compound & symmetry & functional & result & experiment \\
\hline
ethylenediammonium tetrachlorocadmate & P2$_1$/c & hybrid DFT (HSE06) & calculated least direct gap 4.91 eV; calculated band gap with spin-orbit coupling 4.74 eV & - \\
zirconium(IV) sulfide & P2$_1$/m & hybrid DFT (HSE06) & calculated least direct gap 2.10 eV; calculated band gap with spin-orbit coupling 1.84 eV & ZrS2 (P-3m1): band gap 1.82 eV \\
La$_2$MgGeO$_6$ & P2$_1$/c & hybrid DFT (HSE06) & calculated least direct gap 5.84 eV & - \\
BaGe$_2$P$_2$ & P4$_2$mc & hybrid DFT (HSE06) & calculated least direct gap 1.35 eV; calculated band gap with spin-orbit coupling 1.25 eV & - \\
BiCrF$_5$ & C2/c & hybrid DFT (HSE06) & calculated least direct gap 3.48 eV; calculated band gap with spin-orbit coupling 2.87 eV & - \\
Li2TlYBr6 & R3 & hybrid DFT (HSE06) & calculated least direct gap 4.72 eV; calculated band gap with spin-orbit coupling 4.34 eV; calculated least direct gap with spin-orbit coupling 4.41 eV & - \\
KFeMo$_2$O$_8$ & P-3m1 & hybrid DFT (HSE06) & calculated least direct gap 3.88 eV & - \\
C-type yttria & - & LAK & calculated least direct gap 4.63 eV & band gap 5.6 eV (approximate value) \\
LiMgVO$_4$ & Cmcm & HSE06+D3 & calculated least direct gap 5.36 eV & band gap 3.43 eV (powder, UV-Vis diffuse reflectance) \\
C$_6$H$_{20}$CuNiO$_{16}$ & P-1 & hybrid DFT (HSE06) & calculated least direct gap 4.74 eV & - \\
Pb$_5$TeO$_8$ & P2$_1$/c & hybrid DFT (HSE06) & calculated least direct gap 3.39 eV; calculated band gap with spin-orbit coupling 3.10 eV; density 8.63 g/cm³; energy above competing phases -19 meV/atom & - \\
CaCu2(BO3)2 & I-42m & hybrid DFT (HSE06) & calculated least direct gap 4.03 eV & - \\
AcMoO4 & I41/a & hybrid DFT (HSE06) & calculated least direct gap 1.99 eV & - \\
Ba$_2$Sn$_3$O$_8$ & C2/m & hybrid DFT (HSE06) & calculated least direct gap 4.40 eV; calculated band gap with spin-orbit coupling 3.87 eV; calculated least direct gap with spin-orbit coupling 4.39 eV & - \\
Cs$_3$Ca$_2$I$_2$Cl$_5$ & I4/mmm & hybrid DFT (HSE06) & calculated least direct gap 5.60 eV; calculated band gap with spin-orbit coupling 5.27 eV; calculated least direct gap with spin-orbit coupling 5.27 eV & - \\
KNa$_2$NpF$_6$ & R3 & hybrid DFT (HSE06) & calculated least direct gap 3.16 eV & - \\